Compound	Symmetry	Case	Functional	Result	lab value
Ti7TaN8	Fm-3m	-	r²SCAN	superconducting gap 2.7 meV; gap spread 36 %; London penetration depth 35 nm; coherence length 29 nm; Sommerfeld coefficient with phonon enhancement 30 mJ/(K² mol of formula units); states of both spins at Fermi level 0.41 per eV per atom	-
Ta7Ir6B8	P6/m	-	r²SCAN	highest mode slope 4.2 cm-1/GPa; highest mode Gruneisen parameter 1.89; least Gruneisen parameter of modes from 50 cm-1 1.05; bulk modulus 321 GPa	-
GaSn2	C2/m	-	r²SCAN	states at the Fermi level 0.49 per eV per atom	-
MgZnGe2O6	C2/c	-	r²SCAN	static permittivity 9.5	-
kremersite ((NH4)2FeCl5·H2O)	-	-	HSE	calculated least direct gap 3.06 eV	-
Ca3Y9Al18CrSiO48	P1	-	r2SCAN+U shifted to the HSE06 gap	calculated onset above band gap 0.03 eV; onset of direct absorption at 10 per μm 7.06 eV; direct absorption at 589 nm 4.0 per μm; efficiency of an ideal solar cell 0.5 μm thick by direct absorption 24.4 %	-
Tm2Mn3Si5	P4/mnc	(100)-oriented surface, terminated by Mn over Mn and Tm	r²SCAN	work function 3.83 eV	-
Hf4Co2Ga5	P2/m	-	r²SCAN	energy of formation -0.46 eV per atom	-
Sr14Sn3As12	R3	-	r²SCAN	powder d 57.4 pm/V; largest d with pump and harmonic polarised alike 80.4 pm/V; Miller ratio 0.095 pm/V	-
InAsS4	I-4	-	HSE	calculated least direct gap 3.31 eV; calculated band gap with spin-orbit coupling 2.93 eV	-
marcasite-type OsP2	Pnnm	-	B3LYP	calculated band gap 1.74 eV	optical gap 1.2 eV (at 300 K, by optical reflectance, on a polycrystal)
LaMgCu	C2/m	-	r²SCAN	interband ε2 (3 eV) 8.3; interband ε2 (5 eV) 5.9	-
Li3La3InSi2	P-62m	-	r²SCAN	calculated band gap 0.00 eV	-
Mg30AlVO32	P4/mmm	-	r2SCAN+U	hole mass (in the ab plane) 7.7 m_e; hole mass (along c) 4.8 m_e	-
LaCuGa3	I-4m2	-	r²SCAN	states at the Fermi level 0.27 per eV per atom	-
SrCaMgAsP	Cmc2_1	-	r2SCAN+rVV10	gap slope with pressure -70.5 meV/GPa; calculated gap slope with log volume 3.31 eV; calculated least direct gap slope with log volume 2.73 eV; hydrostatic bulk modulus 47.0 GPa	-